According to r²SCAN+rVV10, Au2O4Pd (space group Immm) has a crystallographic density D_x of 10.23 g cm⁻³, an energy relative to the most stable decomposition products of 30 meV per atom and an energy of cohesion of 3.66 eV/atom.
At the r²SCAN+rVV10 level, InLiSiTe4 (space group I-4) shows a crystallographic density D_x of 4.92 g cm⁻³, an energy relative to the most stable decomposition products of 9 meV per atom and an energy of cohesion of 3.19 eV/atom.
At the PBEsol level, InAl2SbAs2 (space group I-4m2) shows an electron effective mass m* of 0.07 mₑ.
At the PBE+D3(BJ) level, a sheet of SbAsP2 (space group P1) (3 layers) shows a ⟨d_NN⟩ of 2.427 Å, a thickness between the outermost atoms of 13.69 Å and a mean layer spacing of 5.486 Å.
At the r2SCAN level, PbPO3F (space group Cc) shows a crystallographic density D_x of 5.91 g cm⁻³ and an energy of cohesion of 4.90 eV/atom.
According to LDA, wurtzite SZn (space group P63mc) (uniaxial [0001] strain of +1.6%) has an energy relative to the unstrained structure of 1.835 meV per atom and an axial stress under uniaxial loading (tensile positive) of 1.996 GPa.
At the HSE06 level, NbHS2 (space group R3m) shows a computed energy band gap of 2.32 eV.
According to PBE, an ultrathin sheet of MoS4W (in-plane uniaxial ε = -2%, ⊥ shortest lattice translation) (remark: doubtful) has a harmonic average of the effective mass of holes over crystal directions of 0.523 mₑ.
At the a learned potential, harmonic, on a structure that the potential relaxed and DFT didn't level, O8Pb2Si3 (space group I-43m) shows a frequency of the softest zone-centre optic mode with a machine-learning interatomic potential (negative when imaginary) of 48 cm-1, a ML-potential frequency of the top Gamma-point phonon excluding the LO shift of 1209 cm-1, a lowest cell-doubling zone-boundary phonon frequency (MLIP, imaginary modes shown as negative) of 36 cm-1, a largest imaginary phonon frequency from a machine-learning potential (given as negative, 0 if none) of 0 cm-1, a MLIP maximum phonon frequency of 1217 cm-1 and a first moment of the normalised phonon DOS from a machine-learned potential of 456 cm-1.
According to PET-OMAD-S (machine-learned potential), an ultrathin sheet of GeSe (in-plane ε_xx = ε_yy = -2%) has a lowest optical-branch frequency at the BZ center (negative for an imaginary mode) of 72.89 cm-1.
At the r2SCAN level, Fe3Ni3Pt2 (space group Pmmm) (under +4.5% shear between [100] and [010]) shows a computed energy band gap of 0.00 eV.
At the r²SCAN+U+rVV10 fit to orders level, Cl4Cs2Mn (space group I4/mmm) shows a magnon bandwidth from energy mapping of 10 meV, a paramagnetic Curie temperature θ_p by total-energy mapping of magnetic orders of -110 K and a spin-wave speed c from a spin model fitted to the energies of magnetic orderings of 5.7 km s⁻¹. When it is measured, the Curie-Weiss temperature is -140 K (α (low-temperature, K2NiF4 type), uncertainty 10 K).
According to LDA, B3PAsSb (space group P3m1) has a computed energy band gap of 0.52 eV.
According to r²SCAN, with polar phonons by Feynman's polaron, Be2GeSe4 (space group I-4) has a phonon-renormalised electron mass (Fröhlich polaron) of 0.465 mₑ.
According to r2SCAN, HfPd (space group P4/mmm) has a crystallographic density D_x of 12.96 g cm⁻³, an energy of cohesion of 5.86 eV/atom and a N(E_F) of 0.652 per eV per atom.
At the SevenNet-0 (machine-learned potential) level, cubic ReO3 (space group Pm-3m) shows a V/N of 13.6 A^3/atom. Experiment gives ReO3 (Pm-3m) a volume of 13.02 Å³/atom (diffraction).